First-principles data

r²SCAN predicts that NaInSe2O8 (C2/m) has an electric field gradient Vzz at Na of -0.95 ×10²¹ V/m², a ηQ(Na) of 0.56, a magnitude of e²qQ/h at the Na site of 2.40 MHz, a maximum sodium nuclear quadrupole resonance (NQR) frequency of 1.26 MHz, an electric field gradient Vzz at In of -2.61 ×10²¹ V/m² and a ηQ(In) of 0.05.
r²SCAN predicts that ZrCuKF7 (Cmcm) has a ratio of bulk modulus to shear modulus of 2.48, a longitudinal wave speed cL of 4.70 km s⁻¹, a shear wave velocity of 2.41 km s⁻¹, a Debye velocity of 2.70 km s⁻¹, a Debye temperature TD of 339 K and a minimum lattice thermal conductivity κ_min of 0.94 W/mK.
LDA gives AlIn4CuSe8 (P-42m) an average volume per atom of 25.9 Å³/atom.
As measured, YVO4 (I41/a) has a bulk modulus of 138 GPa (powder, high-pressure XRD). As measured, YVO4 (I41/amd) has a pressure slope of the gap of 18.7 meV/GPa (by optical absorption, on a single crystal). r²SCAN predicts that scheelite-type YVO4 (I41/a) has a rate of change of the band gap with pressure of 4.4 meV/GPa, a computed band gap volume deformation potential of -0.68 eV, a computed V(∂Eg^dir/∂V) of -0.68 eV and a bulk modulus of 155 GPa.
OFR2 gives ReNCl (P4/nmm) a net spin moment of 0.27 μB per atom.
Experiment gives BeLiAs (P4/nmm) a volume of 14.57 Å³/atom (diffraction). PBEsol predicts that BeLiAs (P4/nmm) has an average volume per atom of 14.2 Å³/atom.
MS1 gives Fe5Ge (P4/mmm) an E_form of -0.04 eV atom⁻¹.
r²SCAN predicts that AlRh2Sc (Fm-3m) has an incompressibility of 180 GPa.
r²SCAN gives Sc5Hf4N6 (R-3m) a net spin moment of 0.00 μB per atom.
r2SCAN shifted to the HSE06 gap predicts that AcH(CN2) (P21/m) has a n∞ of 2.07, a high-frequency dielectric constant of 4.29, a refractive index n (λ = 589 nm) of 2.13, a long-wavelength Δn of 0.543, a refractive-index anisotropy at 589 nm of 0.599 and an Abbe number of 27.
r2SCAN+U gives Ni4ZnO8 (R-3m) a net spin moment of 0.00 μB per atom.
r2SCAN+rVV10 predicts that dilute-limit In incorporation in δ-Sb2Te (remark: it replaces Sb) has a solution energy referenced to the solute chemical potential at saturation of 0.09 eV and a solute-induced volume change of -6.5 Å³ per solute atom.